DFT results

Task: estimate the HSE06 + SOC result for holes in the valence band of skutterudite iridium triarsenide.
Answer: maximum PF/τ at 300 K 1.2 ×10¹⁰ W/(m K² s), maximum PF/τ at 600 K 3.3 ×10¹⁰ W/(m K² s) and maximum PF/τ at 900 K 6.1 ×10¹⁰ W/(m K² s)

Q: What does r2SCAN give for the (110) surface of LaNiBi (space group F-43m) (9.4 Å film)?
A: The average nearest-neighbor distance ⟨dNN⟩ is 2.627 Å, the separation of the film's two opposite outermost atomic planes is 7.302 Å and the shortest interatomic distance is 2.519 Å.

Q: What does r2SCAN+U give for BiMnO4 (space group I41/a)?
A: The energy above the convex hull is 188 meV atom⁻¹, the ρ is 7.24 g/cc and the ΔEf with SOC is -1.268 eV per atom.

Q: What does r2SCAN give for the TaB2–AlGaN2 (0001) interface?
A: The interfacial energy is -0.07 J/m^2.

Q: What does r2SCAN+rVV10 give for C14H15BrN2O4 (space group P21)?
A: The mean C Bader volume is 8.9 Å^3, the mean H Bader volume is 6.2 Å^3, the mean O Bader volume is 16.2 Å^3, the mean N Bader volume is 16.8 Å^3 and the mean Br Bader volume is 37.1 Å^3.

Q: What does r2SCAN+rVV10 give for P2 S7 Tl2 Y1 (space group C2/c)?
A: The DOS effective mass md* of the conduction band is 1.6 m_e, the effective density of states at the conduction band edge at 300 K is 4.9e+19 per cm³, the energy of the next conduction band above the lowest one is 0.00 eV, the effective mass of a hole (m*h) is 1.8 m_e, the hole DOS mass mdh is 2.8 m_e and the Nv at 300 K is 1.1e+20 per cm³.

Task: estimate the r2SCAN+rVV10 with HSE06 band edges result for Immm Sr2PdO3(001) on P63/mmc GaS(0001).
Answer: ΔEv (Sr2PdO3 relative to GaS) 1.26 eV and ΔEc (Sr2PdO3 relative to GaS) 1.01 eV

Q: What does HSE06 + SOC give for holes in CuPt2S4 (space group P2/m)?
A: The S (300 K, doping 1e+18 cm⁻³) is 563 uV/K, the S (300 K, doping 1e+19 cm⁻³) is 373 uV/K, the S (300 K, doping 1e+20 cm⁻³) is 229 uV/K and the S (300 K, doping 1e+21 cm⁻³) is 74 uV/K.

Q: What does r2SCAN+D3(BJ) give for Mg6Tl2N (magnesium thallium nitride) (space group Fm-3m)?
A: The density of electronic states g(E) within roughly 0.4 eV on either side of the Fermi level is 0.366 states/eV per atom.

Task: estimate the r2SCAN + SOC result for Pb2PdCl6 (lead palladium chloride) (space group P2_1/c) (remark: The undoped crystal's own electrons and holes change the coefficient by 10 μV/K or more up to 10¹⁸ per cm³ at 900 K, and the second set's often at heavier doping and lower temperature too. Those values hang on the gap, and on giving electrons and holes the same relaxation time. r2SCAN usually makes a gap too narrow. HSE06 gives these bands a gap of 2.83 eV).
Answer: intrinsic conductivity per unit relaxation time (σ/τ) at T = 900 K 0.00059 ×10¹⁸ per Ω m s

Task: estimate the PBEsol+D3 result for CsRb2BiF6 (cesium rubidium bismuth fluoride) (space group R3).
Answer: elastic tensor component C13 23.16 GPa, elastic tensor component C33 27.28 GPa, elastic tensor component C44 8.29 GPa, Poisson's ratio (Voigt–Reuss–Hill average) 0.374, isotropic aggregate VP 2.924 km s⁻¹ and vt (polycrystal) 1.313 km s⁻¹

Task: estimate the r2SCAN + SOC result for Cl1 Ir1 S1 (space group P3m1).
Answer: valence-band spin-splitting energy 340 meV and conduction-band spin splitting 340 meV

Q: What does HSE06 give for CaZn2Sb2 (space group P-3m1)?
A: The calculated bandgap is 0.5 eV.
Experiment gives it a band gap of 0.26 eV (polycrystal, thermal gap from the Seebeck maximum).

Q: What does r2SCAN give for Cu2 S2 Se1 Si1 (100) (space group Imm2)?
A: The r2SCAN energy change on adsorption of CH4 without dissociation is -0.07 eV.

Task: estimate the r2SCAN+D3(BJ) result for a 2D sheet of Cl1 Hg1 Te1 (space group P-1) (4 ML).
Answer: cleavage energy 0.4 J/m^2

Task: estimate the HSE06 + SOC result for holes in the valence band of ZrSnTe4 (zirconium tin telluride) (space group Cmc2_1).
Answer: S (600 K, doping 1e+18 cm⁻³) 397 uV/K, S (600 K, doping 1e+19 cm⁻³) 270 uV/K, S (600 K, doping 1e+20 cm⁻³) 112 uV/K and S (600 K, doping 1e+21 cm⁻³) 42 uV/K

Task: estimate the r2SCAN+D3(BJ) result for As2 S2 Se1 (space group R-3m).
Answer: ΔEf -0.1 eV per atom

Task: estimate the r2SCAN result for a neutral missing Zn atom in ordered Mg0.25Zn0.75S (space group Pm) (Wyckoff position 1a at (0.5, 0, 0.66), Zn-rich limit).
Answer: ΔM_tot 0.0 μ_B

Task: estimate the r2SCAN result for Y3Pd20P6 (yttrium palladium phosphide) (space group Fm-3m).
Answer: ρ 9.47 g/cc, signed distance to the hull of all other phases (positive above) -7 meV atom⁻¹, crystal binding energy relative to isolated atoms 4.72 eV per atom and DOS at EF 0.43 per eV per atom

Q: What does r2SCAN with HSE06 band edges give for P on N's site in spinel Sn3N4 (space group Fd-3m) (remark: further charges may be stable)?
A: The PL FWHM (300 K, hole capture, initial charge 0) is 0.33 eV.

Q: What does r2SCAN+rVV10 give for SrS (100) grown on NaLuS2 (10-14)?
A: The separation work is 0.432 J/m^2, the minimum distance across the interface d_min is 2.93 Å and the potential step due to the interface dipole is -0.758 eV.

Q: What does r2SCAN+U with independent particles and r2SCAN+U's gap, at 589 nm give for RbCoF3 (space group Pm-3m) (on the r2SCAN+U structure)?
A: The refractive index n is 1.59 and the optical birefringence is 0.000904.
In the lab, it shows a refractive index of 1.504 (powder, at 589 nm, grain immersion).

Q: What does r2SCAN+rVV10 and HSE06 give for Mg3MnTe4 (space group Pmn21)?
A: The maximum longitudinal piezoelectric coefficient e33* is 0.23 C m⁻², the longitudinal piezoelectric d constant maximised over direction is 6.6 pC/N, the maximum shear piezoelectric coefficient d is 9.7 pC/N, the magnitude of the hydrostatic piezoelectric coefficient dh is 0.2 pC/N, the largest longitudinal piezoelectric voltage constant is 92.9 mV m/N and the (k_t²)_max is 1.2 %.

Task: estimate the r2SCAN result for YIrPtSi2 (yttrium iridium platinum silicide) (space group P4/nmm).
Answer: Y 4d projected DOS at the Fermi level (states/eV per Y atom) 0.49, Ir 5d projected DOS at the Fermi level (states/eV per Ir atom) 0.21, Pt 5d projected DOS at the Fermi level (states/eV per Pt atom) 0.13 and Si 3p projected DOS at the Fermi level (states/eV per Si atom) 0.19

Task: estimate the an estimate of Ce³⁺'s light (r2SCAN+U ΔSCF and a learned potential's force constants) result for Gd(CN2)F (space group Pnma) (remark: in a strongly distorted host).
Answer: estimated Stokes shift of the Ce³⁺ emission 0.21 eV and est. emission FWHM per band (Ce³⁺ doublet, 300 K) 183 meV

Task: estimate the r2SCAN+U result for lithium manganese hydroxysulfate (LiMn(SO4)(OH)) (space group P2_1/c) (calculated at 300 K).
Answer: upper cut-off frequency enclosing 50% of the integrated spectral thermal conductivity κ(ω) for 100 nm grains 61 cm-1 and upper cut-off frequency enclosing 90% of the integrated spectral thermal conductivity κ(ω) for 100 nm grains 152 cm-1

Task: estimate the r2SCAN result for LaTa5N4 (space group C2/m).
Answer: calculated bandgap 0.0 eV

Q: What does HSEsol give for the Y-Cu-Ga compound YCuGa5 (space group P4/mmm) (remark: without LO-TO splitting)?
A: The highest phonon wavenumber at q = 0 (without LO–TO splitting) is 232 cm-1.

Q: What does HSE06 give for Au substituting for Cd (site 2 of 2) in MgCd2Zn3Se6 (space group Cm) (1 in 6)?
A: The energy of substitution is 2.6 eV.

Q: What does r2SCAN+rVV10 give for Ge(SO4)2 (space group C2/c) (at 300 K)?
A: The lattice thermal conductivity κL of an individual 100 nm crystallite along the a axis is 2.4 W/(m·K), the κL ∥ b (within one 100 nm grain) is 0.84 W/(m·K) and the lattice thermal conductivity along the c axis within a single 100 nm grain is 5.6 W/(m·K).

Q: What does r2SCAN+rVV10 give for a-B0.7P0.3O1.8 (remark: a learned potential made the glass)?
A: The isochoric specific heat capacity from harmonic phonons at 100 K is 0.282 J/g·K, the isochoric specific heat capacity from harmonic phonons at 150 K is 0.433 J/g·K, the isochoric specific heat capacity from harmonic phonons at 200 K is 0.573 J/g·K, the isochoric specific heat capacity from harmonic phonons at 250 K is 0.697 J/g·K, the isochoric specific heat capacity from harmonic phonons at 300 K is 0.805 J/g·K and the isochoric specific heat capacity from harmonic phonons at 400 K is 0.981 J/g·K.

Task: estimate the r2SCAN result for Ta5VC6 (tantalum vanadium carbide) (space group C2/m).
Answer: free-carrier plasma frequency 3.89 eV, Fermi velocity vF (rms) 4.63 ×10⁵ m/s, ρλ 16.2 ×10⁻¹⁶ Ω m², ħω_p,min 3.38 eV, ωp,max 4.34 eV and ρλ product along the best axis 13.5 ×10⁻¹⁶ Ω m²